| Compound | Symmetry | Functional | Result | experimental value |
|---|---|---|---|---|
| LiHfRhSn | F$\bar{4}$3m, cubic | r²SCAN shifted to the HSE06 gap | static refractive index n(0) 3.92; ε$_∞$ 15.4; n at 589 nm 5.03; optical absorption edge at 1 μm⁻¹ (direct transitions only) 2.30 eV; calculated absorption onset relative to the band gap 0.56 eV; optical absorption edge at 10 μm⁻¹ (direct transitions only) 2.31 eV | - |
| NaTl2InCl6 | I4/m | r²SCAN+rVV10 shifted to the HSE06 gap | static refractive index n(0) 1.89; ε$_∞$ 3.57; n at 589 nm 1.93; Δn(λ → ∞) 0.027; birefringence Δn at 589 nm 0.029; Abbe number V$_d$ 29 | - |
| GaSiAsTe | P3m1, trigonal | r²SCAN+rVV10 shifted to the HSE06 gap | static refractive index n(0) 3.13; ε$_∞$ 9.81; n at 589 nm 3.67; Δn(λ → ∞) 0.188; birefringence Δn at 589 nm 0.082; optical absorption edge at 1 μm⁻¹ (direct transitions only) 1.78 eV | - |
| Cs$_2$PbPdF$_6$ | Fm$\bar{3}$m, cubic | r²SCAN shifted to the HSE06 gap | static refractive index n(0) 1.75; ε$_∞$ 3.06; n at 589 nm 1.82; Abbe number V$_d$ 12; optical absorption edge at 1 μm⁻¹ (direct transitions only) 3.27 eV; calculated absorption onset relative to the band gap 0.03 eV | - |
| KLiHfF$_6$ | P$\bar{3}$1c, trigonal | r²SCAN shifted to the HSE06 gap | static refractive index n(0) 1.41; ε$_∞$ 1.99; n at 589 nm 1.42; Δn(λ → ∞) 0.009; birefringence Δn at 589 nm 0.009; Abbe number V$_d$ 94 | - |
| KGd(CO$_3$)$_2$ | C2/c, monoclinic | r²SCAN shifted to the HSE06 gap | static refractive index n(0) 1.64; ε$_∞$ 2.68; n at 589 nm 1.65; Δn(λ → ∞) 0.120; birefringence Δn at 589 nm 0.125; Abbe number V$_d$ 63 | - |
| C$_4$H$_6$Cl$_2$N$_2$OV | P$\bar{1}$, triclinic | r²SCAN+rVV10 shifted to the HSE06 gap | static refractive index n(0) 1.70; ε$_∞$ 2.90; n at 589 nm 1.73; Δn(λ → ∞) 0.112; birefringence Δn at 589 nm 0.113; Abbe number V$_d$ 38 | - |
| Cu$_2$InGaTe$_4$ | I$\bar{4}$2m, tetragonal | r²SCAN+rVV10 shifted to the HSE06 gap | static refractive index n(0) 3.24; ε$_∞$ 10.5; n at 589 nm 3.77; Δn(λ → ∞) 0.123; birefringence Δn at 589 nm 0.337; optical absorption edge at 1 μm⁻¹ (direct transitions only) 0.90 eV | - |
| K$_2$Be$_2$SnF$_8$ | R$\bar{3}$m, rhombohedral | r²SCAN shifted to the HSE06 gap | static refractive index n(0) 1.56; ε$_∞$ 2.42; n at 589 nm 1.57; Δn(λ → ∞) 0.002; birefringence Δn at 589 nm 0.007; Abbe number V$_d$ 42 | - |
| MnIn$_2$Se$_2$S$_2$ | C2, monoclinic | r²SCAN+rVV10 shifted to the HSE06 gap | static refractive index n(0) 2.45; ε$_∞$ 6.02; n at 589 nm 2.67; Δn(λ → ∞) 0.064; birefringence Δn at 589 nm 0.096; optical absorption edge at 1 μm⁻¹ (direct transitions only) 2.39 eV | - |
| RbTl$_2$VBr$_6$ | R$\bar{3}$, rhombohedral | r²SCAN+U+rVV10 shifted to the HSE06 gap | static refractive index n(0) 1.95; ε$_∞$ 3.79; n at 589 nm 2.03; Δn(λ → ∞) 0.012; birefringence Δn at 589 nm 0.031; optical absorption edge at 1 μm⁻¹ (direct transitions only) 2.65 eV | - |
| Na$_3$Dy$_3$PaS$_8$ | R$\bar{3}$m, rhombohedral | r²SCAN shifted to the HSE06 gap | static refractive index n(0) 2.18; ε$_∞$ 4.73; n at 589 nm 2.19; Δn(λ → ∞) 0.163; birefringence Δn at 589 nm 0.128; optical absorption edge at 1 μm⁻¹ (direct transitions only) 1.84 eV | - |
| PbCm$_2$Br$_2$ | P$\bar{3}$m1, trigonal | r²SCAN+rVV10 shifted to the HSE06 gap | static refractive index n(0) 3.71; ε$_∞$ 13.8; n at 589 nm 2.39; Δn(λ → ∞) 1.110; birefringence Δn at 589 nm 1.350; optical absorption edge at 1 μm⁻¹ (direct transitions only) 0.70 eV | - |
| Fe2SiO4 | R-3 | r²SCAN+U shifted to the HSE06 gap | static refractive index n(0) 1.93; ε$_∞$ 3.73; n at 589 nm 1.98; Abbe number V$_d$ 25; optical absorption edge at 1 μm⁻¹ (direct transitions only) 3.22 eV; calculated absorption onset relative to the band gap 0.11 eV | Fe2SiO4 (Pnma): electronic permittivity = 3.35 (along a, 295 K, oscillator fit to polarized infrared reflectance); Fe2SiO4 (fayalite, Pnma): refractive index = 1.88 (at 589 nm, mean of principal indices) |
| C$_8$H$_6$Br$_4$ | P$\bar{1}$, triclinic | r²SCAN+rVV10 shifted to the HSE06 gap | static refractive index n(0) 1.88; ε$_∞$ 3.55; n at 589 nm 1.94; Δn(λ → ∞) 0.071; birefringence Δn at 589 nm 0.085; Abbe number V$_d$ 21 | - |
| Li3Cu2F7 | Cmc21 | r²SCAN shifted to the HSE06 gap | static refractive index n(0) 1.50; ε$_∞$ 2.25; n at 589 nm 1.52; Δn(λ → ∞) 0.050; birefringence Δn at 589 nm 0.061; Abbe number V$_d$ 35 | - |
| KNa$_3$Cu$_2$P$_2$ | Pm, monoclinic | r²SCAN shifted to the HSE06 gap | static refractive index n(0) 2.69; ε$_∞$ 7.25; n at 589 nm 3.77; Δn(λ → ∞) 0.694; birefringence Δn at 589 nm 2.443; optical absorption edge at 1 μm⁻¹ (direct transitions only) 1.83 eV | - |
| KCdRhF$_6$ | Imma, orthorhombic | r²SCAN shifted to the HSE06 gap | static refractive index n(0) 1.55; ε$_∞$ 2.41; n at 589 nm 1.58; Δn(λ → ∞) 0.065; birefringence Δn at 589 nm 0.095; Abbe number V$_d$ 26 | - |
| HoBiI$_6$ | C2, monoclinic | r²SCAN+rVV10 shifted to the HSE06 gap | static refractive index n(0) 2.32; ε$_∞$ 5.39; n at 589 nm 2.49; Δn(λ → ∞) 0.052; birefringence Δn at 589 nm 0.071; Abbe number V$_d$ 10 | - |
| CaMg5As4 | P-3m1 | r²SCAN shifted to the HSE06 gap | static refractive index n(0) 2.91; ε$_∞$ 8.44; n at 589 nm 3.33; Δn(λ → ∞) 0.093; birefringence Δn at 589 nm 0.234; optical absorption edge at 1 μm⁻¹ (direct transitions only) 2.27 eV | - |
| TlOCl | Pmmn, orthorhombic | r²SCAN+rVV10 shifted to the HSE06 gap | static refractive index n(0) 2.14; ε$_∞$ 4.59; n at 589 nm 2.31; Δn(λ → ∞) 0.064; birefringence Δn at 589 nm 0.067; optical absorption edge at 1 μm⁻¹ (direct transitions only) 2.51 eV | - |
| C$_7$H$_6$CdN$_4$S$_2$ | P2$_1$/c, monoclinic | r²SCAN+rVV10 shifted to the HSE06 gap | static refractive index n(0) 1.84; ε$_∞$ 3.38; n at 589 nm 1.89; Δn(λ → ∞) 0.195; birefringence Δn at 589 nm 0.213; Abbe number V$_d$ 22 | - |
| Cs2KScAt6 | Fm-3m | r²SCAN shifted to the HSE06 gap with spin–orbit coupling | static refractive index n(0) 2.03; ε$_∞$ 4.11; n at 589 nm 2.19; optical absorption edge at 1 μm⁻¹ (direct transitions only) 2.66 eV; calculated absorption onset relative to the band gap 0.02 eV; optical absorption edge at 10 μm⁻¹ (direct transitions only) 2.87 eV | - |
| InGa$_2$CrSe$_6$ | C2/c, monoclinic | r²SCAN shifted to the HSE06 gap | static refractive index n(0) 3.00; ε$_∞$ 8.98; n at 589 nm 3.48; Δn(λ → ∞) 0.072; birefringence Δn at 589 nm 0.149; optical absorption edge at 1 μm⁻¹ (direct transitions only) 1.46 eV | - |
| FeCl2·2H2O | C2/m | r²SCAN+U+rVV10 shifted to the HSE06 gap | static refractive index n(0) 1.71; ε$_∞$ 2.91; n at 589 nm 1.73; Δn(λ → ∞) 0.091; birefringence Δn at 589 nm 0.097; Abbe number V$_d$ 42 | refractive index = 1.605 (at 589 nm, least principal value) |
| CsRuH$_2$Cl$_8$ | C2/m, monoclinic | r²SCAN+rVV10 shifted to the HSE06 gap | static refractive index n(0) 2.11; ε$_∞$ 4.45; n at 589 nm 2.36; Δn(λ → ∞) 0.072; birefringence Δn at 589 nm 1.083; optical absorption edge at 1 μm⁻¹ (direct transitions only) 1.77 eV | - |
| C$_{18}$H$_{15}$Cl$_2$N$_3$O$_2$ | P$\bar{1}$, triclinic | r²SCAN+rVV10 shifted to the HSE06 gap | static refractive index n(0) 1.78; ε$_∞$ 3.17; n at 589 nm 1.83; Δn(λ → ∞) 0.138; birefringence Δn at 589 nm 0.148; Abbe number V$_d$ 20 | - |
| TlU(PO$_4$)$_2$ | P$\bar{3}$m1, trigonal | r²SCAN+U shifted to the HSE06 gap | static refractive index n(0) 1.77; ε$_∞$ 3.13; n at 589 nm 1.81; Δn(λ → ∞) 0.028; birefringence Δn at 589 nm 0.029; Abbe number V$_d$ 22 | - |
| Nb$_8$O$_3$(PO$_4$)(P$_2$O$_7$)$_7$ | P1, triclinic | r²SCAN shifted to the HSE06 gap | static refractive index n(0) 1.87; ε$_∞$ 3.49; n at 589 nm 1.64; Δn(λ → ∞) 0.173; birefringence Δn at 589 nm 0.218; optical absorption edge at 1 μm⁻¹ (direct transitions only) 1.35 eV | - |
| PbPu(AsO$_4$)$_2$ | C2/m, monoclinic | r²SCAN shifted to the HSE06 gap | static refractive index n(0) 1.86; ε$_∞$ 3.45; n at 589 nm 1.90; Δn(λ → ∞) 0.064; birefringence Δn at 589 nm 0.066; Abbe number V$_d$ 31 | - |
| BiGeSbO$_6$ | P312, trigonal | r²SCAN shifted to the HSE06 gap | static refractive index n(0) 2.09; ε$_∞$ 4.36; n at 589 nm 2.15; Δn(λ → ∞) 0.001; birefringence Δn at 589 nm 0.003; Abbe number V$_d$ 26 | - |
| Cs2Yb2BiAs | P4mm | r²SCAN+rVV10 shifted to the HSE06 gap | static refractive index n(0) 2.61; ε$_∞$ 6.80; n at 589 nm 3.12; Δn(λ → ∞) 0.030; birefringence Δn at 589 nm 0.113; optical absorption edge at 1 μm⁻¹ (direct transitions only) 1.55 eV | - |